With HSE06 with spin–orbit coupling, we obtain for ordered Cd₀.₅Zn₀.₅Te (space group Cm, No. 8) a thermopower S (undoped, T = 900 K) of -554 μV K⁻¹.

Calculations on SnKSb (space group P3m1, No. 156) with DFT-r2SCAN yield a mean atomic volume of 36.9 A^3/atom. Experiment gives SnKSb (P63mc) a volume of 35.89 Å³/atom (diffraction).